Computed values

With r2SCAN+U+rVV10, we obtain for MnAl₂I₆Cl₂ in C2/m, #12 a Cl 3p-band center vs. VBM (occupied states) of -3.31 eV.

Calculations on H in an interstitial position in YSc₃O₆ in P2₁/m, #11 (under the most favorable growth conditions for the defect) with r2SCAN with HSE06 band edges yield a formation energy for EF in the middle of the band gap of 0.61 eV.

Calculations on a-AsSbSe (atomic ratio As:Sb:Se = 19:31:50) with r2SCAN+rVV10 (remark: a learned potential made the glass; this method failed its lab check; its conductivities tend to be low) yield a κAF at 100 K of 0.144 W/m-K, a κAF at 150 K of 0.153 W/m-K, a κAF at 200 K of 0.156 W/m-K, a κAF at 250 K of 0.158 W/m-K, a κAF at 400 K of 0.160 W/m-K and a κAF at 500 K of 0.161 W/m-K.

Calculations on crystalline Nb₃Al/a-HfO₂, with 4.5 interfacial O atoms per nm² with r²SCAN (remark: a learned potential made the glass; this method failed its lab check) yield a gate electrode EWF of 3.939 eV.

With r²SCAN, we obtain for a neutral Zn interstitial in CdZn₂STe₂ in I-4m2, #119 (30-atom supercell, referenced to the pure elements) a ΔEf of 1.73 eV.

Calculations on Na₂Li₂CaP₂ in R-3m, #166 with WC yield a ΔHf of -0.73 eV per atom.

Calculations on SrCaSnN in Cmcm, #63 with r²SCAN yield a mean atomic volume of 23.8 Å^3/atom.

Calculations on Li2TiF6 in P42/mnm (at 300 K) with r²SCAN yield a phonon frequency below which 50% of the heat is carried for a grain size of 100 nm of 93 cm⁻¹ and a phonon frequency below which 90% of the heat is carried for a grain size of 100 nm of 291 cm⁻¹.

With r2SCAN+rVV10, we obtain for Au₄Sb₂Te₃ in C2/m, #12 a gold 5d density of states at the Fermi energy per eV per gold atom of 0.15, an antimony 5s density of states at the Fermi energy per eV per antimony atom of 0.056, an antimony 5p density of states at the Fermi energy per eV per antimony atom of 0.51, a tellurium 5s density of states at the Fermi energy per eV per tellurium atom of 0.023 and a tellurium 5p density of states at the Fermi energy per eV per tellurium atom of 0.57.

With PBEsol, we obtain for Cd₅HgS₃Te₃ in Cm, #8 ((001) in-plane biaxial strain of +1.6%) a strain energy of 2.593 meV atom⁻¹ and an average in-plane normal stress (+ tensile, − compressive) of 0.960 GPa.

With r²SCAN, we obtain for Sr₃Ge₄Si₂ in C2/m, #12 an average net Bader charge per Sr atom of 1.38 e, an average net Bader charge per Ge atom of -0.78 e and an average net Bader charge per Si atom of -0.50 e.

Calculations on Ta in an interstitial position in zinc telluride with HSE06 yield a (2+/+) thermodynamic transition level above the valence band edge of 1.40 eV, a (2+/+) thermodynamic transition level below the conduction band edge of 0.92 eV, a (+/0) thermodynamic transition level above the valence band edge of 1.93 eV and a (+/0) thermodynamic transition level below the conduction band edge of 0.39 eV.

With r²SCAN, we obtain for a self-trapped hole in diamond cubic Si in Fd-3m (remark: no self-trapped carrier was found) an energy gain upon self-trapping of 0.00 eV.

Calculations on LiTlZrF6 in P-31c with r²SCAN yield a valence-band separation Ev1 − Ev2 of 0.32 eV.

Calculations on the 193Ir Mössbauer parameters of RbNiIrCl₆ in P312, #149 with r2SCAN+rVV10 yield an Ir isomer shift δ (vs. Ir metal) of -1.94 mm/s.

Calculations on the (0001) surface of Ba4Sr8Ca in R-3m (ending in Ba over Sr, Sr, Sr, Ba and Sr) with r²SCAN yield an E_vac − EF of 2.22 eV.

With r²SCAN, we obtain for Cu₄PtO₅ in P2/m, #10 a VB1–VB2 splitting in the spin channel of the VBM of 0.05 eV.

Calculations on Co₂Ta₉S₆ in P-62m, #189 with r²SCAN yield a d ln M/d ln V of 1.32 and a bulk modulus B of 137 GPa.

With r²SCAN, we obtain for RhInSn in I4/mmm a 450 nm reflectance of 44 %, a 550 nm reflectance of 46 %, a 633 nm reflectance of 49 % and a 650 nm reflectance of 49 %.

Calculations on SnSi₄GeC₄ in Cm, #8 with HSE06 yield a N(E) within ~0.4 eV of EF of 0.075 states/eV per atom and a ΔH_mix relative to SnSi₄Ge₅ (Imm2) and SnSi₄C₅ (Imm2) of 216.8 meV atom⁻¹.

Calculations on aluminium chloride in C2/m, #12 with HSE06+D3 yield a mean atomic volume of 21.7 Å^3/atom. Measurements on it find a volume of 22.09 Å³/atom (diffraction).

With optPBE-vdW, we obtain for ZrSn3O8 in Cm a mean atomic volume of 14.8 Å^3/atom.

With r²SCAN, we obtain for BaSrLaBiO₆ in Pc, #7 (300 K) a lattice thermal conductivity along the a axis within a single 100 nm grain of 1.1 W/m-K, an intragranular κ_lat along the b axis (grain size 100 nm) of 1.1 W/m-K and a κL ∥ c (within one 100 nm grain) of 1.1 W/m-K.

With sX-LDA, we obtain for SrAgCu₂ in R-3m, #166 a N(E) within ~0.2 eV of EF of 0.332 states/eV per atom and an average Fermi velocity of 8.006 10⁵ m/s.